Simulation summary

Formula  Symmetry  measured  Theory  Result
KHg2CoO4  I222  -  r2SCAN+U shifted to the HSE06 gap  a-axis refractive index at 589 nm 2.60; b-axis refractive index at 589 nm 2.26; n (E ∥ c, λ = 589 nm) 2.15
Rb2Pu(PO4)2  P-3  -  r2SCAN shifted to the HSE06 gap  refractive index at 589 nm (E ⊥ c) 1.64; n (E ∥ c, λ = 589 nm) 1.65
CuI  P3m1  CuI (F-43m): refractive index = 2.346 (at 589.3 nm); CuI (marshite, F-43m): refractive index = 2.35 (at 589 nm)  r2SCAN shifted to the HSE06 gap+SOC  refractive index at 589 nm (E ⊥ c) 2.41; n (E ∥ c, λ = 589 nm) 2.49
K3Cr(OH)6  R-3c  -  r2SCAN+U shifted to the HSE06 gap  refractive index at 589 nm (E ⊥ c) 1.60; n (E ∥ c, λ = 589 nm) 1.65
ZnIn2Te2Se2  C2  -  r2SCAN+rVV10 shifted to the HSE06 gap  b-axis refractive index at 589 nm 3.14; RI at 589 nm (close to the ab-plane normal) 3.17; n (λ = 589 nm, E at 7° to a) 3.34
Cs3PbPu2O9  Cm  -  r2SCAN shifted to the HSE06 gap  n (λ = 589 nm, E at 6° to a) 2.33; RI at 589 nm (close to the ab-plane normal) 2.42; b-axis refractive index at 589 nm 2.45
strontium metaphosphate (SrP2O6)  P21/c  SrP2O6 (amorphous): refractive index = 1.5591 (at 546.06 nm, melt-quenched glass), refractive index = 1.5614 (at 546 nm, metaphosphate glass)  r2SCAN shifted to the HSE06 gap  n(589 nm) for E ⊥ bc 1.56; b-axis refractive index at 589 nm 1.58; n (E ∥ c, λ = 589 nm) 1.60
MgAu2HF11  P21/c  -  r2SCAN+rVV10 shifted to the HSE06 gap  b-axis refractive index at 589 nm 1.66; n (λ = 589 nm, E at 7° to a) 1.70; RI at 589 nm (close to the ab-plane normal) 1.70
chlorspodiosite (Ca2(PO4)Cl)  -  refractive index = 1.663 (at 589 nm, middle principal value), refractive index = 1.649 (chlor-spodiosite, at 589 nm, least principal value)  r2SCAN shifted to the HSE06 gap  a-axis refractive index at 589 nm 1.71; b-axis refractive index at 589 nm 1.70; n (E ∥ c, λ = 589 nm) 1.72
Rb3MnIn3Br8  R-3m  -  r2SCAN+U+rVV10 shifted to the HSE06 gap  refractive index at 589 nm (E ⊥ c) 1.96; n (E ∥ c, λ = 589 nm) 1.91
struvite-type RbMgPO4·6H2O  -  -  r2SCAN+rVV10 shifted to the HSE06 gap  a-axis refractive index at 589 nm 1.50; b-axis refractive index at 589 nm 1.51; n (E ∥ c, λ = 589 nm) 1.51
RbZn(HSeO3)2Cl  P2/c  -  r2SCAN shifted to the HSE06 gap  n (λ = 589 nm, E at 24° to a) 1.70; b-axis refractive index at 589 nm 1.71; principal refractive index at 589 nm (axis inclined 11° to c) 1.77
BaPrTcN4  P21/m  -  r2SCAN shifted to the HSE06 gap  b-axis refractive index at 589 nm 2.58; RI at 589 nm (close to the ab-plane normal) 2.60; n (λ = 589 nm, E at 3° to a) 2.72
Tl2PdI2Br2  Pmm2  -  r2SCAN+rVV10 shifted to the HSE06 gap  a-axis refractive index at 589 nm 2.20; b-axis refractive index at 589 nm 2.63; n (E ∥ c, λ = 589 nm) 2.55
CsAuO2  Cmcm  -  r2SCAN shifted to the HSE06 gap  a-axis refractive index at 589 nm 1.65; b-axis refractive index at 589 nm 1.94; n (E ∥ c, λ = 589 nm) 2.09
K2AgGeBr5  Cmc21  -  r2SCAN+rVV10 shifted to the HSE06 gap  a-axis refractive index at 589 nm 2.09; b-axis refractive index at 589 nm 2.05; n (E ∥ c, λ = 589 nm) 2.05
vanadium tetrafluoride (VF4)  Pmna  -  r2SCAN+U+rVV10 shifted to the HSE06 gap  a-axis refractive index at 589 nm 1.61; b-axis refractive index at 589 nm 1.80; n (E ∥ c, λ = 589 nm) 1.71
C8H8CdN4S2  C2/c  -  r2SCAN+rVV10 shifted to the HSE06 gap  n (λ = 589 nm, E at 28° to a) 1.65; b-axis refractive index at 589 nm 1.93; principal refractive index at 589 nm (axis inclined 43° to c) 2.15
CuP2Se  Pbca  -  r2SCAN+rVV10 shifted to the HSE06 gap  a-axis refractive index at 589 nm 4.84; b-axis refractive index at 589 nm 3.82; n (E ∥ c, λ = 589 nm) 4.12
PbTcCl6  C2/m  -  r2SCAN+rVV10 shifted to the HSE06 gap  589 nm index of refraction with vibration direction approximately normal to (100) 2.09; b-axis refractive index at 589 nm 2.10; principal refractive index at 589 nm (axis inclined 3° to c) 2.40
SrAgF4  I41/a  -  r2SCAN shifted to the HSE06 gap  refractive index at 589 nm (E ⊥ c) 1.72; n (E ∥ c, λ = 589 nm) 1.53
Ba10YBi9O30  P-1  -  r2SCAN shifted to the HSE06 gap  refractive index for 589 nm light polarised at an angle of 42° to the b-axis 2.37; principal refractive index at 589 nm (axis inclined 32° to c) 2.38; n (λ = 589 nm, E at 14° to a) 2.82
NaScPo2  R-3m  -  r2SCAN+rVV10 shifted to the HSE06 gap  refractive index at 589 nm (E ⊥ c) 4.03; n (E ∥ c, λ = 589 nm) 3.18